DFT results

crystal; symmetry; system; functional; result; lab value
LiSrPo3; Cmcm; wavelength: 633, thickness: 10; DFT (PBEsol); "least plasma energy over polarisations 0.09 eV; ratio of the second-greatest to the greatest of the three principal plasma energies 1; width of the clear window above the lowest plasmon 0.00 eV; reflectance at 633 nm 65 %; plasmonic quality −ε1/ε2 at 633 nm 0.00; lightness L* 71"; -
F2 Mn1; P-31m, No. 162; -; r²SCAN+U; "largest atomic moment 4.30 μB; magnetisation 0.50 T; lead of parallel spins over the best other order -20.6 meV per magnetic atom"; F2 Mn1 (rutile, P42/mnm): ordered moment = 5 μB (for Mn)
Bi2 Mn1 Te4; R-3m, No. 166; -; r²SCAN+rVV10; "hole mass in the heaviest direction 0.66 mₑ; holes' distance to the next band at their edge 0.30 eV; electrons' least distance to the next band, among the states near their edge 0.22 eV; holes' least distance to the next band, among the states near their edge 0.03 eV"; -
K2PtCl6-type Rb2WCl6; -; -; r2SCAN meta-GGA; computed band gap 0.00 eV; -
phenakite (Be2SiO4); -; -; r2SCAN meta-GGA; "density 2.97 g/cm³; cohesive energy 6.39 eV/atom"; density = 2.98 g/cm³ (phenacite)
wurtzite ZnO; -; pressurized to 8 GPa; DFT (PBE); hole mass (harmonic mean over directions) 0.441 m_e; ZnO (P63mc) at ambient pressure: hole mass = 0.59 m_e (overall value)
Cl2 Cs1 I1; R-3m, No. 166; -; r2SCAN meta-GGA; volume 36.1 Å³/atom; volume = 35.27 Å³/atom (diffraction)
Cu2 Rb1 Se4 Ta1; Ama2, No. 40; -; r²SCAN+rVV10; computed band gap 1.91 eV; -